## GeSi3 [P31m], P substituting for Ge (site 2 of 2), 11.1% P
r2SCAN meta-GGA results
lattice parameter a: 6.701 Å
c lattice constant: 6.337 Å
average bond length at the dopant site (4 nearest neighbors): 2.354 Å
change in average atomic volume: -0.838 %

## CrZr10Sb5 [I422]
r2SCAN meta-GGA results
cell volume per atom: 22 Å³/atom

## SiPd2 [I4/mmm], +2.25% shear strain between [100] and [001]
SCAN results
average DOS within approximately ±0.2 eV of the Fermi level: 0.334 states/eV per atom

## CuBiP2Se6 [R-3], CB electrons
r2SCAN + SOC results
remark: The undoped crystal's own electrons and holes change the coefficient by 10 μV/K or more up to 10¹⁸ per cm³ at 900 K, and the second set's often at heavier doping and lower temperature too. Those values hang on the gap, and on giving electrons and holes the same relaxation time. r2SCAN usually makes a gap too narrow
(S²σ/τ)_max at room temperature: 8.2 ×10¹⁰ W/(m K² s)
(S²σ/τ)_max at T = 600 K: 16 ×10¹⁰ W/(m K² s)
(S²σ/τ)_max at T = 900 K: 18 ×10¹⁰ W/(m K² s)

## InAu6Sr2 [P-3m1]
r2SCAN meta-GGA results
D(EF): 0.32 per eV per atom

## Zr2CSb [P63/mmc]
HSE06 hybrid DFT results
cell volume per atom: 18 Å³/atom

## protactinium nitride [Fm-3m]
r2SCAN meta-GGA results
interband imaginary permittivity ε″ at 3 eV: 5.0
interband imaginary permittivity ε″ at 5 eV: 10

## lanthanum hafnium oxynitride [I212121]
r2SCAN meta-GGA results
static k value: 43
lab value: LaHfO2N (Pnma): static permittivity 30

## NbAgCs2Se4 [Fddd], Se 3d core electrons, reference: 2H-NbSe2, in space group 194
r2SCAN meta-GGA results
core-electron binding energy (CEBE) measured from the VB top: 53.06 eV
core-level ΔEb: -0.04 eV
initial-state shift: -0.85 eV
final-state contribution to the CLS: 0.80 eV

## MoRu3N2 [P3m1]
r2SCAN meta-GGA results
ΔHf: 0.3 eV/atom

## CdGeS2 [P4/mmm]
LDA (VWN) results
average DOS within approximately ±0.2 eV of the Fermi level: 0.097 states/eV per atom

## C3H3KN10O2 [P-1]
r2SCAN+rVV10 results
electron effective mass: 15.00 m0

## Al2WO6 [P-31m]
HSE06+BSE results
lowest direct exciton binding energy: 1.000 eV
optical gap (lowest bright exciton): 3.481 eV
n(589 nm) with excitonic effects: 2.330

## ZnRh2Ba [Pmmn]
r2SCAN meta-GGA results
zinc electric field gradient (Vzz): 8.76 ×10²¹ V/m²
η of the EFG at Zn: 0.14
abs(CQ) for Zn: 25.9 MHz
highest nuclear quadrupole resonance frequency of zinc: 7.73 MHz

## RuNaF6 [R-3]
r2SCAN meta-GGA results
separation of the two highest valence bands in the VBM spin channel: 0.01 eV

## Ca (001) on top of Hf-terminated HfB2 (0001) (aluminium diboride structure)
r2SCAN+rVV10 results
work of separation: 1.96 J/m2
work of adhesion (lesser of the work of separation and twice the metal surface energy): 1.10 J/m2
Young's contact angle: 0 degrees
interface distance d_int: 2.96 Å

## tarapacaite (potassium chromate)
DFT (PBE) results
cell volume per atom: 18 Å³/atom
lab value: volume 16.84 Å³/atom (diffraction)

## Pd5SrP3 [Cmcm]
r2SCAN meta-GGA results
strontium 4d density of states at the Fermi energy per eV per strontium atom: 0.21
palladium 4d density of states at the Fermi energy per eV per palladium atom: 0.27
phosphorus 3p density of states at the Fermi energy per eV per phosphorus atom: 0.40

## GaCd2AgS4(101) surface [I-42m], terminated by half a plane of Ag, with S beneath
r2SCAN meta-GGA results
perpendicular relaxation of the outermost silver atoms away from the slab's central plane: -0.99 Å

## C10H10Br4Cl2CuN2 [C2/c]
r2SCAN+rVV10 results
Bader partial charge averaged over N sites: -1.36 e
Bader partial charge averaged over H sites: 0.23 e
Bader partial charge averaged over Cu sites: 0.78 e
Bader partial charge averaged over C sites: 0.24 e
Bader partial charge averaged over Br sites: -0.59 e
Bader partial charge averaged over Cl sites: -0.18 e

## Cs7SiAs7SeS14 [P1]
r2SCAN+rVV10 results
B0: 14 GPa

## BaSrCaRuO6 [I-4]
DFT-LDA results
net magnetic moment μ: 0.2 μB/atom

## Cd2Si2AsP3 [C2], antisite As on the P sublattice (As_P), site 4c at 0.25 0.24 0.3, in the growth that favours it most
r2SCAN with HSE06 band edges results
defect formation energy at the valence band maximum (q = 0): 0.03 eV

## CuLiSc4 [Cmmm]
r2SCAN meta-GGA results
lowest zone-centre optic mode frequency (negative when imaginary): 105.3 cm^-1

## B5CN4(11-20) surface [R3m]
r2SCAN meta-GGA results
surface formation energy: 2.8 J/m2

## Ga3CuSr2 [P-6m2]
DFT-LDA results
remark: doubtful: it relaxed to a cell whose proportions differ from the given one's by over 8%
average DOS within approximately ±0.2 eV of the Fermi level: 0.707 states/eV per atom

## Si0.59375Ge0.40625/Si0.25Ge0.75 on Si0.25Ge0.75(001)
HSE06 + SOC results
CBM of Si0.25Ge0.75 relative to Si0.59375Ge0.40625: 0.355 eV
VBM of Si0.59375Ge0.40625 relative to Si0.25Ge0.75: -0.203 eV
theoretical band gap Eg of Si0.59375Ge0.40625: 0.772 eV
theoretical band gap Eg of Si0.25Ge0.75: 0.925 eV

## 3R-copper scandium oxide
r2SCAN, at 300 K with vibrations results
phonon-corrected volume V at room temperature from the r2SCAN meta-GGA: 12.81 Å³/atom
lab value: volume 12.75 Å³/atom (diffraction)

## GaZn2La [P63/mmc]
r2SCAN meta-GGA results
abs. cross section per particle volume (small sphere in water, 400–700 nm): 14 μm²/μm³
abs. cross section per particle volume (small sphere in water, 700–1350 nm): 3.1 μm²/μm³

## Y2GeSe [I41/amd]
r2SCAN+rVV10 results
D(EF): 0.12 per eV per atom

## LaCaNaF6 [P3]
r2SCAN meta-GGA results
lowest zone-centre optic mode frequency (negative when imaginary): 93.78 cm^-1
⟨ε∞⟩: 2.355
orientationally averaged refractive index in the long-wavelength limit: 1.534
birefringence (ne − no): 0.025

## Sn2MnS4 [Imma]
r2SCAN meta-GGA results
cell volume per atom: 22 Å³/atom